Calculated properties

- Ti3SiC2 MAX phase: r2SCANh isotropic shear modulus 155 GPa, isotropic Young's modulus 371 GPa, isotropic Poisson's ratio 0.193, elastic constant C11 398 GPa, elastic constant C12 95.4 GPa, elastic constant C13 108 GPa [lab value: shear modulus = 142 GPa (polycrystal), Young's modulus = 343 GPa (300 K, resonant ultrasound spectroscopy), Poisson's ratio = 0.2]
- rock-salt RbBr (Fm-3m): optB88-vdW isotropic shear modulus 7.27 GPa, isotropic Young's modulus 18.9 GPa, isotropic Poisson's ratio 0.297, elastic constant C11 39.8 GPa, elastic constant C12 3.3 GPa, elastic constant C13 3.3 GPa [lab value: shear modulus = 6.5 GPa (polycrystal, 298 K), Young's modulus = 16.71 GPa (NaCl structure, polycrystal, 298 K, Voigt-Reuss-Hill average of single-crystal constants, from single-crystal elastic constants), Poisson's ratio = 0.298 (NaCl structure, polycrystal, 298 K, Voigt-Reuss-Hill average of single-crystal constants, from single-crystal elastic constants), C11 = 31.7 GPa (rock-salt, single crystal, 300 K), C12 = 5 GPa (cubic, single crystal, 300 K)]
- Zr2SnC MAX phase: revPBE isotropic shear modulus 78.4 GPa, isotropic Young's modulus 194 GPa, isotropic Poisson's ratio 0.238, elastic constant C11 220 GPa, elastic constant C12 60.4 GPa, elastic constant C13 83.2 GPa [lab value: Young's modulus = 178 GPa]
- magnesium iron oxide (MgFe2O4) (Imma): AM05 isotropic shear modulus 70.1 GPa, isotropic Young's modulus 183 GPa, isotropic Poisson's ratio 0.307 [lab value: MgFe2O4 (alloy, Fd-3m): shear modulus = 80.1 GPa (ultrasonics at 300 MPa)]
- AlB2-type ScB2: BLYP isotropic shear modulus 179 GPa, isotropic Young's modulus 404 GPa, isotropic Poisson's ratio 0.127, elastic constant C11 465 GPa, elastic constant C12 51.0 GPa, elastic constant C13 61.2 GPa [lab value: Young's modulus = 480 GPa (experiment quoted from Levchenko et al.)]
- YNi2B2C (I4/mmm): PBEsol isotropic shear modulus 79.7 GPa, isotropic Young's modulus 211 GPa, isotropic Poisson's ratio 0.324, elastic constant C11 303 GPa, elastic constant C12 151 GPa, elastic constant C13 151 GPa [lab value: C11 = 279.4 GPa (77 K, ultrasonic phase method), C12 = 157 GPa (300 K, ultrasound), C13 = 125 GPa (300 K, ultrasound)]
- Ti2GeC MAX phase: BEEF-vdW isotropic shear modulus 107 GPa, isotropic Young's modulus 260 GPa, isotropic Poisson's ratio 0.218, elastic constant C11 282 GPa, elastic constant C12 74.4 GPa, elastic constant C13 95.6 GPa
- pyrochlore Yb2Ti2O7: revPBE+D3 isotropic shear modulus 96.7 GPa, isotropic Young's modulus 246 GPa, isotropic Poisson's ratio 0.270, elastic constant C11 319 GPa, elastic constant C12 108 GPa, elastic constant C13 108 GPa
- ceria (CeO2) (Fm-3m): r2SCAN isotropic shear modulus 77.6 GPa, isotropic Young's modulus 205 GPa, elastic constant C11 360 GPa, elastic constant C12 104 GPa, elastic constant C13 104 GPa, elastic constant C33 360 GPa [lab value: shear modulus = 82.7 GPa (cubic fluorite, ceramic, ultrasonic shear sound speed and XRD density), Young's modulus = 215 GPa (polycrystal, nanoindentation), C11 = 403 GPa (fluorite, single crystal, 298 K), C12 = 105 GPa (Brillouin scattering)]
- wolframite InTaO4: revTPSS isotropic shear modulus 69.5 GPa, isotropic Young's modulus 184 GPa, isotropic Poisson's ratio 0.326, elastic constant C11 254 GPa, elastic constant C12 149 GPa, elastic constant C13 147 GPa
- hexagonal HfB2: AM05 isotropic shear modulus 259 GPa, isotropic Young's modulus 587 GPa, isotropic Poisson's ratio 0.135, elastic constant C11 630 GPa, elastic constant C12 68.0 GPa, elastic constant C13 136 GPa [lab value: shear modulus = 223 GPa (ceramic), Young's modulus = 500 GPa (298 K), Poisson's ratio = 0.12 (AlB2 type)]
- praseodymium ruthenium phosphide (PrRu4P12) (Im-3): OFR2 isotropic shear modulus 106 GPa, isotropic Young's modulus 264 GPa, isotropic Poisson's ratio 0.245, elastic constant C11 312 GPa, elastic constant C12 102 GPa, elastic constant C13 102 GPa
- orthorhombic KCN (Pmmn): r2SCAN+rVV10 isotropic shear modulus 6.12 GPa, isotropic Young's modulus 16.6 GPa, isotropic Poisson's ratio 0.356
- dhcp La (P6_3/mmc): HSE06 isotropic shear modulus 14.5 GPa, isotropic Young's modulus 36.4 GPa, isotropic Poisson's ratio 0.257, elastic constant C11 46.3 GPa, elastic constant C12 18.3 GPa, elastic constant C13 11.7 GPa [lab value: shear modulus = 14.9 GPa (dhcp), Young's modulus = 36.6 GPa (α, dhcp), Poisson's ratio = 0.29 (polycrystal, 298 K)]
- Ca3Al2Si3O12 garnet: BLYP isotropic shear modulus 94.7 GPa, isotropic Young's modulus 234 GPa, isotropic Poisson's ratio 0.235, elastic constant C11 277 GPa, elastic constant C12 82.0 GPa, elastic constant C13 82.0 GPa [lab value: shear modulus = 104 GPa (garnet, 298 K), Poisson's ratio = 0.234 (295 K, Voigt-Reuss-Hill average of measured elastic constants), C11 = 318.9 GPa (grossular garnet, single crystal, 300 K), C12 = 91.2 GPa (grossular, garnet, single crystal, 298 K, 99 mol% grossular)]
- chalcopyrite CdGeAs2 (I-42d): r2SCANh isotropic shear modulus 32.8 GPa, isotropic Young's modulus 84.2 GPa, isotropic Poisson's ratio 0.281, elastic constant C11 97.1 GPa, elastic constant C12 48.0 GPa, elastic constant C13 50.7 GPa [lab value: shear modulus = 29.5 GPa, Young's modulus = 76.2 GPa, Poisson's ratio = 0.32, C11 = 94.5 GPa (tetragonal, single crystal, 298 K), C12 = 60.5 GPa (single crystal), C13 = 59.7 GPa (chalcopyrite, single crystal, 290 K, ultrasonic wave velocity)]